At the r²SCAN+rVV10 with HSE06 band edges level, the hexagonal BaAgP(10-10)/cubic InP(110) heterojunction shows a valence offset (film less substrate) of 1.24 eV and a conduction offset (film less substrate) of 0.59 eV.
According to r2SCAN meta-GGA, the (010) surface plane of Ba4Ga2O7 (P21/c) (terminated by Ba over Ba2O, from the bulk band edges) has a surface electron affinity of -0.23 eV.
At the r2SCAN meta-GGA level, KH4C2PO6 (P21) (remark: signs depend on the cell's orientation) shows a second-harmonic coefficient (d22) of 0.11 pm/V, a second-harmonic coefficient (d23) of 0.08 pm/V, a second-harmonic coefficient (d16) of 0.08 pm/V and a second-harmonic coefficient (d14) of -0.03 pm/V.
According to r2SCAN meta-GGA, La7Co4InGe12 (P4/m) has a states at the Fermi level per eV per atom of its element (La 5d) of 0.37, a states at the Fermi level per eV per atom of its element (La 4f) of 0.062, a states at the Fermi level per eV per atom of its element (Co 3d) of 0.91, a states at the Fermi level per eV per atom of its element (In 5s) of 0.014, a states at the Fermi level per eV per atom of its element (In 5p) of 0.17 and a states at the Fermi level per eV per atom of its element (Ge 4s) of 0.023.
At the DFT (PBEsol) level, TaMoN (P4/nmm) (at a pressure of 6 GPa) shows a density of states within about 0.2 eV of the Fermi level of 0.260 states/eV per atom.
At the HSE06 hybrid DFT level, Na4FeI6F (F-43m) shows a calculated band gap of 1.79 eV.
According to r²SCAN+rVV10, HfCl4 (hafnium(IV) chloride) (P2/c) has a rms displacement along one axis at 0 K (Hf) of 0.039 Å and a rms displacement along one axis at 0 K (Cl) of 0.064 Å.
At the r²SCAN + SOC level, electrons in defect chalcopyrite CdAl2S4 (I-4) shows a highest power factor over relaxation time (with a coefficient of at least 100 microvolt per K, 900 K) of 11 ×10¹⁰ W/(m K² s).
According to MACE-MPA-0 (machine-learned potential), BaMgAg5P2 (P4/mmm) has a bulk modulus of 67 GPa.
According to HSE06 hybrid DFT, Tl2CeMgSe4 (P2/m) has a calculated band gap of 0.94 eV.
According to r²SCAN+rVV10, TaSe3 (tantalum triselenide) (P21/m) (at a temperature of 600 K) (remark: metallic, and in good metals electrons carry most of the heat; the lattice part leaves out scattering by electrons, so may be too high) has a lattice thermal conductivity (a) of 0.58 W/(m K), a lattice thermal conductivity (b) of 4.2 W/(m K) and a lattice thermal conductivity (c) of 1.1 W/(m K).
At the r2SCAN meta-GGA level, La2NiAgC (P4/mmm) shows a mean Bader basin volume (La) of 23.0 Å³, a mean Bader basin volume (Ni) of 17.9 Å³, a mean Bader basin volume (Ag) of 29.1 Å³ and a mean Bader basin volume (C) of 13.9 Å³.
According to r2SCAN meta-GGA, YB4 (yttrium tetraboride) (P4/mbm) has a wavelength (dip in reflectance) of 530 nm and a reflectance (dip in reflectance) of 29 %.
In the lab, unstrained Nb3Rh (Pm-3n) shows a volume of 16.73 Å³/atom (diffraction). According to DFT (PBEsol), A15 Nb3Rh (+1% isotropic strain within the (111) plane) has a volume of 16.8 Å³ per atom.
According to r²SCAN with HSE06 band edges, F on the O site in Y3AlO6 (Cmc21) (Wyck. 8b, frac. coords. 0.16 0.02 0.27) (remark: further charges may be stable) has an emission width at 300 K (hole capture at charge 0) of 0.74 eV.
At the r2SCAN meta-GGA level, NbIr3Al2 (P4/mmm) shows a field gradient's asymmetry (Nb) of 0.00, a field gradient Vzz (Al) of -0.16 ×10²¹ V/m² and a field gradient's asymmetry (Al) of 0.00.
Experimentally, unstrained CaSiO3 (P-1) has a volume of 13.26 Å³/atom (diffraction). At the PBEsol+D3 level, cubic CaSiO3 perovskite (Pm-3m) (-4.5% uniaxial strain along [001]) shows a volume of 8.9 Å³ per atom.
At the r²SCAN + SOC level, p-type conduction in Cs2(N3)Br (P4/mbm) shows a Seebeck coefficient at 900 K (doping 1e+18 per cm³) of 773 μV/K, a Seebeck coefficient at 900 K (doping 1e+19 per cm³) of 574 μV/K, a Seebeck coefficient at 900 K (doping 1e+20 per cm³) of 376 μV/K and a Seebeck coefficient at 900 K (doping 1e+21 per cm³) of 181 μV/K.
According to r2SCAN meta-GGA, V4AuGeC2 (P-6m2) has an electrons per atom (filled shells, V 3d) of 3.9, a band centre from the Fermi level (filled shells, V 3d) of -2.76 eV, an electrons per atom (filled shells, Au 5d) of 9.6, a band centre from the Fermi level (filled shells, Au 5d) of -4.99 eV, an electrons per atom (filled shells, Ge 4s) of 1.4 and a band centre from the Fermi level (filled shells, Ge 4s) of -9.28 eV.
At the r2SCAN meta-GGA level, K2S2O5 (P21/m) shows a bulk over shear modulus of 1.99, a longitudinal sound speed of 4.04 km/s, a transverse sound speed of 2.22 km/s, a mean sound speed of 2.47 km/s, a Debye temperature of 283 K and a minimum lattice thermal conductivity of 0.70 W/(m K).
At the r²SCAN+U level, CsRb2NpBr6 (P21/c) shows a magnetisation of 0.11 T.
At the PET-OMat-S (machine-learned potential) level, RuCo2PtRh2Al6 (Pmm2) (remark: without LO-TO splitting) shows a highest zone-center phonon frequency of 410 cm⁻¹.
At the r2SCAN meta-GGA level, MnCoPdGa (F-43m) shows an absorption of a small sphere in water (400 to 700 nm) of 16 μm²/μm³ and an absorption of a small sphere in water (700 to 1350 nm) of 9.0 μm²/μm³.
At the DFT-LDA level, rutile SnO2 (P42/mnm) (+2.4% uniaxial strain along [001]) shows an energy relative to the unstrained cell of 6.250 meV/atom and a uniaxial stress, positive in tension of 7.102 GPa.